Calculated properties

NbW3 [P4/mmm, no. 123] by LDA → softest optical mode frequency at q = 0 (negative if unstable) 149.9 1/cm
KY2CuS4 [Cmcm] by r2SCAN → rms displacement of K along the a axis at 298 K 0.112 Å, rms displacement u_rms of K along [010] at T = 298 K 0.113 Å, rms vibrational amplitude of potassium in the c direction at 298 K 0.160 Å, rms displacement of Y along the a axis at 298 K 0.078 Å, rms displacement u_rms of Y along [010] at T = 298 K 0.088 Å, rms vibrational amplitude of yttrium in the c direction at 298 K 0.086 Å
hcp yttrium [P63/mmc, no. 194] by vdW-DF2 → G_iso 22.7 GPa, aggregate Young's modulus 57.7 GPa, Poisson coefficient ν in the isotropic approximation 0.270, elastic tensor component C11 70.0 GPa, elastic tensor component C13 24.1 GPa; vs measured: shear modulus = 25.6 GPa (CRC handbook value), Young's modulus = 64.8 GPa (hcp), Poisson's ratio = 0.27 (α), C11 = 77.9 GPa (295 K, measured values compiled by Hearmon), C13 = 20 GPa (hexagonal, single crystal, 298 K)
V5PdSb3 [P63/mcm] by r2SCAN → volume per atom 17.3 Å³/atom
LiScS2 [R-3m] by r2SCAN → B/G 1.49, longitudinal speed of sound 6.44 km/s, transverse wave speed cT 3.83 km/s, Debye velocity 4.24 km/s, Debye temperature 482 K, minimum phonon thermal conductivity 1.1 W/mK
Ca2CuWO6 [P21/c, no. 14] by r2SCAN → calculated smallest direct gap 0.93 eV, calculated E_gap with SO coupling 0.43 eV
ordered Hg0.25Cd0.75Se [P-43m, no. 215], holes by r2SCAN with spin–orbit coupling (remark: The undoped crystal's own electrons and holes change the coefficient by 10 μV/K or more up to 10¹⁸ per cm³ at 600 K and up to 10¹⁹ at 900 K, and the second set's often at heavier doping and lower temperature too. Those values, of which some even have their sign reversed, hang on the gap, and on giving electrons and holes the same relaxation time. r2SCAN usually makes a gap too narrow. HSE06 gives these bands a gap of 0.94 eV) → peak τ-scaled power factor σS²/τ at 300 K under the constraint abs(S) ≥ 100 μV K⁻¹ 6.4 ×10¹⁰ W/(m K² s), peak τ-scaled power factor σS²/τ at 600 K under the constraint abs(S) ≥ 100 μV K⁻¹ 27 ×10¹⁰ W/(m K² s)
MoNiB2, slab cut parallel to the (001) plane, around 13 Å in thickness, indices relative to the ordered structure's axes, outermost Ni exchanged for Pt by rev-vdW-DF2 → E_vac − EF 5.35 eV
BiFeCr2O8 [C2/m, no. 12] by r2SCAN with spin–orbit coupling → magnetic anisotropy energy density 0.15 MJ/m³, magnetic anisotropy energy (MAE) 0.041 meV per magnetic atom, spin contribution to the magnetization 0.09 T
tetragonal germanium disulfide [I-42d, no. 122], start: r²SCAN by GW (G0W0 from r2SCAN) → calculated VBM–CBM gap 4.09 eV; vs measured: GeS2 (amorphous): optical gap = 3.15 eV
Na2CuNiF6 [P21/c, no. 14] by r2SCAN+U → volume per atom 11.5 Å³/atom
TbS2 [P21/c], at 300 K by r2SCAN → lattice thermal conductivity along the a axis 2.8 W/mK, lattice thermal conductivity κl in the b direction 3.0 W/mK, lattice thermal conductivity along the c axis 2.9 W/mK
LaSnSe [P4/nmm, no. 129] by r2SCAN → volume per atom 28.6 Å³/atom
2H-vanadium diselenide [P63/mmc, no. 194], atomically thin sheet, 3-layer by rVV10 → average nearest-neighbor distance ⟨dNN⟩ 2.529 Å, separation of the outermost nuclei along the surface normal 15.92 Å, average interlayer distance d 6.349 Å
BaMoAsO6 [P312] by r2SCAN+U → formation energy from the elements -2.18 eV atom⁻¹
WMn2B4 [Immm, no. 71] by r2SCAN → net magnetization 0.82 T, spin polarization at the Fermi level -29 %